{"formula": "GeO2", "sg": "I-43m", "expt.": "GeO2 (rutile, P42/mnm): highest zone-centre phonon = 870 cm⁻¹ (single crystal, nonpolarized backscattering Raman)", "xc": "r²SCAN", "remark": "without LO-TO splitting", "highest optical phonon frequency at Γ [cm^-1]": 955}
{"formula": "BaCu3InS4", "sg": "#40", "xc": "r²SCAN", "remark": "without LO-TO splitting", "highest optical phonon frequency at Γ [cm^-1]": 337}
{"formula": "Ag2Ga2SeS3", "sg": "#5", "xc": "r²SCAN", "remark": "without LO-TO splitting", "highest optical phonon frequency at Γ [cm^-1]": 353}
{"formula": "CsNbB2O6", "sg": "#31", "xc": "r²SCAN", "remark": "without LO-TO splitting", "highest optical phonon frequency at Γ [cm^-1]": 1519}
{"formula": "In4Al2As3Sb3", "sg": "#156", "case": "same cell size and shape as In4Ga2As3Sb3", "xc": "r²SCAN", "remark": "without LO-TO splitting", "highest optical phonon frequency at Γ [cm^-1]": 344}
{"formula": "Gd2WO6", "sg": "#19", "xc": "r²SCAN", "remark": "without LO-TO splitting", "highest optical phonon frequency at Γ [cm^-1]": 834}
{"formula": "Sr5Sn2P6", "sg": "Pbam", "xc": "r²SCAN+rVV10", "remark": "without LO-TO splitting", "highest optical phonon frequency at Γ [cm^-1]": 332}
{"formula": "Ag2MgP2S6", "sg": "#15", "xc": "r²SCAN+rVV10", "remark": "without LO-TO splitting", "highest optical phonon frequency at Γ [cm^-1]": 560}